Simulation summary

NaTiSe4 [P21/c] was studied in DSH, where its calculated band gap equals 1.95 eV.
CaC2 [I4/mmm, #139] (at p = 6 GPa) was studied in PBEsol+D3(BJ), where its calculated band gap equals 0.50 eV.
Within HSEsol, the (001) surface of Ga4SiO8 [C2/m] (15.1 Å film) is found to have a calculated band gap of 2.83 eV.
Within TPSS, InBP2 [Pmc21, #26] (in the GaBP2 lattice) is found to have a calculated band gap of 0.00 eV.
Within r²SCAN+rVV10, FrICl6 [R-3m] is found to have a calculated band gap of 2.40 eV.
Sr8AsP3Br4 [R-3m, #166] was studied in HSE06, where its calculated band gap equals 2.15 eV.
Within PBEsol, the (100) surface of InAlPAs [Pmn21] (6.1 Å film) is found to have a calculated band gap of 0.62 eV.
Ba3O2(O2) [P21/c, #14] was studied in r²SCAN, where its calculated band gap equals 2.70 eV.
Within HSE06, Fr2Te [Fm-3m] is found to have a calculated band gap of 2.12 eV.
Within rev-vdW-DF2, ordered GaSe0.5S0.5 [Cm, #8] (remark: doubtful: it relaxed to a cell whose proportions differ from the given one's by over 8%) is found to have a calculated band gap of 0.89 eV.
NiTe2 [R-3m] was studied in optB88-vdW, where its calculated band gap equals 0.00 eV. As measured, NiTe2 (P-3m1) has a band gap of 0 eV (a metal, no gap).
Mn5Ni8Sn3 [R-3m, #166] was studied in r²SCAN, where its calculated band gap equals 0.00 eV.
In2Al6As6BiSb [Cm, #8] was studied in PBEsol0, where its calculated band gap equals 1.23 eV.
Within HSE06, Pb8Ti7VO24 [Pm-3m, #221] is found to have a calculated band gap of 2.30 eV.
Within r²SCAN, V2RhPt3 [Pmm2, #25] is found to have a calculated band gap of 0.00 eV.
Within RS-DDH, Ba2Y2Ag2S2TeSe3 [Cm] is found to have a calculated band gap of 1.79 eV.
Within B3LYP, ordered Sc0.75Al0.25N [Pm-3m, #221] (-2.25% strain along [001], no Poisson relaxation) is found to have a calculated band gap of 1.79 eV.
Ag3CrCl2F6 [C2/m, #12] was studied in HSE06, where its calculated band gap equals 0.00 eV.
YFeO3 [R-3c] was studied in HSE06, where its calculated band gap equals 3.72 eV. As measured, YFeO3 (Pnma) has a band gap of 2.6 eV (n-type electrode).
scheelite-type BaWO4 [I41/a, #88] was studied in r²SCAN+D4, where its calculated band gap equals 5.25 eV.
YOI [R-3m] (-1.2% biaxial strain in the (0001) plane) was studied in vdW-DF, where its calculated band gap equals 2.06 eV.
Within r²SCAN, LuZnF5 [C2/c, #15] is found to have a calculated band gap of 5.49 eV.
Au5Ga2Sn2 [C2/m] was studied in r²SCAN, where its calculated band gap equals 0.00 eV.
Within r²SCAN+rVV10, RbLiThS3 [Cmcm, #63] is found to have a calculated band gap of 3.25 eV.